Calculated properties

Calculations on hexagonal La2O3 (P-3m1) with r2SCAN yield a volume of 16.4 A^3/atom. As measured, La2O3 (Ia-3) has a volume of 18.62 Å³/atom (diffraction).
With r2SCAN, we obtain for MgCdO2 (R-3m) a volume of 11.2 A^3/atom.
Calculations on HoTeI (Pmmn) with r2SCAN+rVV10 yield a volume of 37.4 A^3/atom.
Calculations on Mg2Al2S3Te2 (P-3m1) ((0001) biaxial strain, ε = -1.6%) with rVV10 yield a volume of 24.0 A^3/atom.
Calculations on Ag2Ga2S3Se (C2) with r2SCAN yield a volume of 22.3 A^3/atom.
Calculations on La6CoRu2 (P21/c) with r2SCAN yield a volume of 29.4 A^3/atom.
Calculations on SrCaCd4O6 (C2) with MACE-MPA-0+D3(BJ) (machine-learned potential) yield a volume of 13.9 A^3/atom.
Calculations on MgTeO4 (P21/c) with r2SCAN+rVV10 yield a volume of 11.1 A^3/atom.